r2SCAN predicts that Sc5Ge3S (0001) (P63/mcm) (terminated by a half layer of Sc2S over Sc3Ge3) has a perpendicular relaxation of the outermost scandium atoms away from the slab's central plane of -0.21 Å and a perpendicular relaxation of the outermost sulfur atoms away from the slab's central plane of 0.12 Å.
r2SCAN gives Zn2Si2SbAs3 (1 1 -1) (C2) (terminated by SiAs over ZnAs, from the bulk band edges) a surface ionisation energy of 5.06 eV.
r2SCAN with HSE06 band edges predicts that ReZn on amorphous HfO2 (remark: a learned potential made the glass; doubtful) has a p-type Schottky barrier height of 4.085 eV.
optB88-vdW predicts that CaLa2CoBi (P2/m) has a DOS within ~0.4 eV of E_F of 0.618 states/eV per atom.
r2SCAN+SOC gives Tl5BiTe4 (C2/m) (remark: doubtful: it includes the strain energy of another functional's geometry) an E_form of -0.25 eV/atom.
Experiment gives CO2 (Pa-3) a longitudinal speed of sound of 2.9 km/s (80 K, sound velocity measurement by Yamashita and Kato) and a transverse speed of sound of 1.65 km/s (80 K, sound velocity measurement by Yamashita and Kato). Experiment gives CO2 (solid, Pa-3) a Debye temperature of 140 K (calorimetric, from low-temperature heat capacity). r2SCAN+rVV10 gives CO2 (P42/mnm) a bulk modulus divided by modulus of rigidity of 1.94, a longitudinal elastic wave velocity (v_l) of 3.17 km/s, a v_t of 1.76 km/s, a Debye velocity of 1.96 km/s, a Debye characteristic temperature of 245 K and a minimum lattice thermal conductivity of 0.66 W/mK.
r2SCAN and HSE06 gives Pd2HfF8 (C2/m) a high-frequency relative permittivity of 2.77, a vibrational part of the static dielectric constant of 3.79, a refractive index of 1.66, an optical anisotropy Δn of 0.148, a below-bandgap Fresnel reflectance of 0.062 and an electronic polarizability α_e of 13.6 Å³ per formula unit.
r2SCAN with HSE06 band edges gives a S monovacancy in Y2ScInS6 (R3) (9b lattice site, (x, y, z) = (0.04, 0.68, 0.27), growth limit where this defect forms most easily) (remark: further charges may be stable) a defect formation energy E^f for a mid-gap Fermi level of 1.24 eV.